DFT results

Calculations on rhombohedral Ti2Be4N5 in R-3m, no. 166 with r2SCAN meta-GGA yield a theoretical density of 3.80 g/cm^3, an atomization energy per atom of 5.75 eV atom⁻¹ and an electronic DOS g(EF) of 0.23 per eV per atom.
Calculations on K2HfSe3 in Cmcm with DFT (PBE) yield an enthalpy of formation of -1.34 eV atom⁻¹.
Calculations on orthorhombic ordered Ba0.5Sr0.5Cu2O4 in Cmmm, no. 65 with r2SCAN meta-GGA yield a magnetization M of 0.00 Bohr magnetons per atom.
With r2SCAN meta-GGA, we obtain for fluorite-type Ga2Pt an EPC constant λ of 0.679 and a conduction-electron mean free path at 300 K of 8.126 nm.
With PET-OMAD-S (machine-learned potential), we obtain for tetragonal Al2OsCo in P4/mmm, no. 123 a Voigt–Reuss–Hill shear modulus of 118.9 GPa, a Hill Young's modulus EH of 299.8 GPa, a highest Γ-point phonon frequency of the simulation cell of 423.3 cm⁻¹, an alloy formation enthalpy from the Pm-3m parent compounds OsAl and CoAl of 5.116 meV atom⁻¹, a Poisson's ratio νH in the Hill approximation of 0.261 and a longitudinal wave velocity of the polycrystalline aggregate of 6.035 km/s.
Calculations on hexagonal Pb5Pd3K in P6/mmm, no. 191 with r2SCAN meta-GGA yield a magnetization M of 0.00 Bohr magnetons per atom.
With DFT-LDA, we obtain for orthorhombic MoWCSi in Pmm2, no. 25 a volume of 12.5 Å³/atom.
Calculations on beta-Cu2BaS2 (-3% biaxial strain in the (001) plane) with DFT (PBEsol) yield a cell parameter a of 3.724 Å, a cell length c of 12.75 Å, a theoretical density of 6.170 g/cm^3, an avg. NN distance rNN of 2.513 Å, a d_min(Ba–first shell) of 3.164 Å and a maximum distance from Ba to its first-shell neighbors of 3.164 Å. Experiment gives unstrained Cu2BaS2 (I4/mmm) a = 3.91 Å.
With r2SCAN meta-GGA, we obtain for tetragonal CuGdSb2 in P4/nmm, no. 129 a volume of 23.1 Å³/atom.
With r2SCAN with independent particles and HSE06's gap, at 589 nm, we obtain for monoclinic TlAsSe2 in Cm, no. 8 (gap: HSE06, wavelength: 589, thickness: 500) a refractive index at 589 nm of 4.80 and a Δn at 589 nm of 1.111.
Calculations on tetragonal Tl3Sb in I4/mmm, no. 139 with r2SCAN meta-GGA yield a volume of 30.5 Å³/atom.
With r2SCAN meta-GGA, we obtain for Ta2RuPtSn2 in P-4m2 a theoretical density of 12.48 g/cm^3 and an atomization energy per atom of 6.20 eV atom⁻¹.
Calculations on a two-dimensional structure of monoclinic ordered W0.5Mo0.5Te2 in Cm, no. 8 (2 layers) with MACE-MPA-0+D3(BJ) (machine-learned potential) yield a cleaving energy of 0.55 J/m^2.
With HSE06 hybrid DFT, we obtain for orthorhombic AlKCsF5 in Pmmm, no. 47 a calculated band gap Eg of 8.16 eV.
Calculations on cubic InZnTm2 in Fm-3m, no. 225 with r2SCAN meta-GGA yield an enthalpy of formation of -0.48 eV atom⁻¹.
Calculations on orthorhombic PbBaK2 in Pmmn, no. 59 with r2SCAN meta-GGA yield an enthalpy of formation of -0.33 eV atom⁻¹.
Calculations on CsLiZnS2 in I-4m2 with GW (G0W0 from r2SCAN) yield a calculated band gap Eg of 4.54 eV.
With r2SCAN meta-GGA, we obtain for orthorhombic Ta3Pb2FrO10 in Amm2, no. 38 an enthalpy of formation of -2.60 eV atom⁻¹.
With r2SCAN meta-GGA, we obtain for Na2Nb3O6 in P-62m a calculated band gap Eg of 0.00 eV.
Calculations on cubic AgLi2Sb in F-43m, no. 216 with DFT (PBE) yield a calculated band gap Eg of 0.18 eV.
Calculations on hexagonal ordered Ba1.5Sr1.5MnN3 in P-6, no. 174 with PET-OMat-S (machine-learned potential) yield an enthalpy of formation of -0.74 eV atom⁻¹.
With DFT (PBEsol), we obtain for Ga on the Pb site (Ga_Pb) (site 1 of 3) in monoclinic ordered PbS0.2Se0.8 in C2/m, no. 12 (1 in 15) a substitutional energy of 0.87 eV.
With HSE06@PBE, we obtain for tetragonal ordered In0.5Al0.5P in P-4m2, no. 115 (on the lattice of GaAlP2) a calculated band gap Eg of 2.05 eV. As measured, In0.5Al0.5P (alloy, F-43m) has a smallest direct gap of 2.69 eV (film, 5 K).
Calculations on tetragonal TaZrC2 in P4/mmm, no. 123 with DFT (PBEsol) yield a density of electronic states g(E) within roughly 0.2 eV on either side of the Fermi level of 0.283 states/eV per atom, an average vF of 7.426 10⁵ m/s, a ħω_p (directional average) of 6.353 eV, an intraband plasma energy for polarisation parallel to the basal plane of 6.249 eV, a Drude ħω_p (c-axis component) of 6.556 eV and a ρ0λ averaged over transport directions of 9.853 10⁻¹⁶ Ω m².